DFT results

r²SCAN predicts that YRh2B (P6222) has a calculated band gap of 0.0 eV.

r²SCAN predicts that Ti<sub>3</sub>MoCo<sub>3</sub>Al (P-6m2, No. 187) has a formation energy of 0.1 eV atom⁻¹.

r²SCAN+rVV10 gives Tl<sub>2</sub>TeBr<sub>6</sub> (P4/mnc, No. 128) (remark: has imaginary modes) a most imaginary phonon frequency of -15 cm-1, a highest phonon frequency ω<sub>max</sub> of 217 cm-1 and a highest LO phonon frequency at Γ of 217 cm-1.

HSE gives Sr10V6O25 (P-6) a calculated band gap of 3.5 eV.

HSE predicts that GaAl<sub>3</sub>BP<sub>5</sub> (R3m, No. 160) has a calculated band gap of 1.7 eV.

r²SCAN+rVV10 predicts that P4/mmm TiAlN2(001) [rock salt (100)] on I4mm Pb2ZrTiO6(110) [perovskite (100)] (remark: this method failed a lab check: work of separation) has a work of separation (WoS) of 3.41 J/m^2.

r²SCAN predicts that Ca<sub>2</sub>BiSnO<sub>6</sub> (R3, No. 146) has an elastic stiffness constant C<sub>11</sub> of 236 GPa, an elastic stiffness constant C<sub>12</sub> of 115 GPa, an elastic stiffness constant C<sub>13</sub> of 90.4 GPa, an elastic stiffness constant C<sub>33</sub> of 161 GPa, an elastic stiffness constant C<sub>44</sub> of 64.9 GPa and an elastic stiffness constant C<sub>14</sub> of -1.6 GPa.

r²SCAN predicts that Ni<sub>2</sub>Co<sub>3</sub>Cu<sub>3</sub>Al<sub>2</sub> (Pm, No. 6) has a net magnetic moment μ of 0.7 μB per atom.

r²SCAN+rVV10 gives beta-silver monoiodide an energy separation ΔE to the next valence band of 0.00 eV.

r²SCAN gives Zn<sub>3</sub>Be<sub>2</sub>O<sub>5</sub> (C2, No. 5) a V/N of 9 Å³/atom.

r²SCAN predicts that the Ru<sub>3</sub>Al<sub>2</sub>B<sub>2</sub> (110) surface (Cmmm, No. 65) (terminated by Al over B) has a scalar surface stress ½ Tr f (positive if tensile) of 1.8 N/m.

GGA-PBEsol predicts that 1T-platinum ditelluride has a V/N of 24 Å³/atom. Experiment gives PtTe2 (P-3m1) a volume of 24.43 Å³/atom (diffraction).

r²SCAN gives YScZn (Pnma, No. 62) a C<sub>abs</sub>/V of a small sphere in water (400–700 nm) of 17 μm²/μm³ and a C<sub>abs</sub>/V of a small sphere in water (700–1350 nm) of 5.3 μm²/μm³.

r²SCAN gives Cs<sub>2</sub>Rb<sub>2</sub>RhO<sub>4</sub> (C2/m, No. 12) an EFG V<sub>zz</sub> (Cs) of -14.6 ×10²¹ V/m², an EFG asymmetry parameter η at the Cs site of 0.56, an absolute value of eQV_zz/h at the cesium nucleus of 1.21 MHz, a highest Cs NQR frequency of 0.252 MHz, an EFG V<sub>zz</sub> (Rb) of 8.50 ×10²¹ V/m² and an EFG asymmetry parameter η at the Rb site of 0.29.

r²SCAN gives LaMgPtZn<sub>2</sub> (Imm2, No. 44) a D(E<sub>F</sub>) with spin-orbit interaction of 0.57 per eV per atom and an E<sub>coh</sub> (SOC) of 3.36 eV atom⁻¹.

GGA-PBEsol predicts that scheelite-type gadolinium orthovanadate has a net magnetic moment μ of 1.2 μB per atom.